{"compound": "inverse Heusler Mn2CoGe", "system": "biaxially strained by -2.25% in the (001) plane, cell otherwise fixed", "expt.": "unstrained Mn2CoGe (F-43m): saturation moment per atom 0.7475 μB (polycrystal, 5 K, SQUID)", "method": "WC", "magnetic moment [Bohr magnetons per atom]": 0.8}
{"compound": "Rb2Gd4Cu4S9", "space_group": "C2/m", "method": "r²SCAN", "centre of gravity of the occupied Cu 3d states with respect to the top of the valence band [eV]": -1.80, "per-atom electron population of the occupied S(3p) states": 4.9, "centre of gravity of the occupied S 3p states with respect to the top of the valence band [eV]": -3.10}
{"compound": "MgSeO4 (magnesium selenate)", "space_group": "Pnma", "system": "lithium dopant on a magnesium site", "method": "HSE06", "(0/+) thermodynamic transition level above the valence band edge [eV]": 0.88, "(0/+) thermodynamic transition level below the conduction band edge [eV]": 4.75, "(-/0) thermodynamic transition level above the valence band edge [eV]": 0.93, "(-/0) thermodynamic transition level below the conduction band edge [eV]": 4.69}
{"compound": "Ga4AlInN6", "space_group": "Cmmm", "system": "[001] axis strained uniaxially by +1.6%", "method": "HSE06", "atomic volume [Å3/atom]": 10}